DFT results

[HSE06] CsBiPdF6 (Cm): calculated lowest direct bandgap = 3.60 eV, calculated E_gap with SO coupling = 3.31 eV, calculated minimum direct band gap with spin-orbit coupling = 3.46 eV
[HSE06] Cl (Cmce): calculated lowest direct bandgap = 3.80 eV, calculated E_gap with SO coupling = 3.80 eV
[r²SCAN] CaPbBi2O6 (R3): calculated lowest direct bandgap = 2.68 eV, calculated E_gap with SO coupling = 2.47 eV
[HSE06] ordered Hg0.25Cd0.75S (P-43m): calculated lowest direct bandgap = 1.66 eV, calculated E_gap with SO coupling = 1.65 eV, calculated minimum direct band gap with spin-orbit coupling = 1.65 eV
[HSE06] C14H14N2O5 (P-1): calculated lowest direct bandgap = 3.43 eV, calculated E_gap with SO coupling = 3.38 eV
[HSE06] EuNb2O6 (Pnma): calculated lowest direct bandgap = 0.47 eV
[HSE06] Np2O2Se (P-3m1): calculated lowest direct bandgap = 2.01 eV
[HSE06] CrRh2S4 (P4122): calculated lowest direct bandgap = 0.18 eV
[HSE06] Ba2La2O5 (Pnma): calculated lowest direct bandgap = 3.92 eV, calculated E_gap with SO coupling = 3.82 eV
[HSE06] ZnBeS2 (I-42d): calculated lowest direct bandgap = 4.12 eV
[HSE06] RbCeF4 (Pnma): calculated lowest direct bandgap = 4.77 eV
[HSE06] Ba2GeTe2F2 (P-4m2): calculated lowest direct bandgap = 1.63 eV, calculated E_gap with SO coupling = 0.86 eV, calculated minimum direct band gap with spin-orbit coupling = 1.58 eV
[HSE06] FeSi2O6 (C2/c): calculated lowest direct bandgap = 2.89 eV
[HSE06] Ag2V2O7 (Fdd2): calculated lowest direct bandgap = 1.93 eV
[HSE06] C13H11ClO3S (P-1): calculated lowest direct bandgap = 4.52 eV, calculated E_gap with SO coupling = 4.48 eV
[r²SCAN] ScSbO4 (P2/c): calculated lowest direct bandgap = 3.67 eV
[G₀W₀@r2SCAN] Sr2Si5N8 (Pmn21), on the r2SCAN structure: calculated lowest direct bandgap = 5.10 eV; vs expt.: optical gap = 4.68 eV (at an unstated temperature, by diffuse reflection, on a powder)
[HSE06] Sb2P3N7 (P-421m): calculated lowest direct bandgap = 2.69 eV, calculated E_gap with SO coupling = 2.27 eV
[HSE06] RbTlTe5 (Cm): calculated lowest direct bandgap = 0.83 eV, calculated E_gap with SO coupling = 0.37 eV, calculated minimum direct band gap with spin-orbit coupling = 0.77 eV
[HSE06] K2MgV2O7 (P42/mnm): calculated lowest direct bandgap = 5.32 eV, calculated E_gap with SO coupling = 5.32 eV
[HSE06] BaAl2O4 (P6322): calculated lowest direct bandgap = 5.77 eV; vs expt.: BaAl2O4 (P63): band gap = 5.8 eV (approximate)
[HSE06] KCuS (Pnma): calculated lowest direct bandgap = 2.98 eV, calculated E_gap with SO coupling = 2.93 eV
[HSE06] W3Te2S4 (P3m1): calculated lowest direct bandgap = 0.50 eV, calculated E_gap with SO coupling = 0.17 eV, calculated minimum direct band gap with spin-orbit coupling = 0.24 eV
[HSE06] K3GeO3(NH2) (P-1): calculated lowest direct bandgap = 5.07 eV, calculated E_gap with SO coupling = 5.00 eV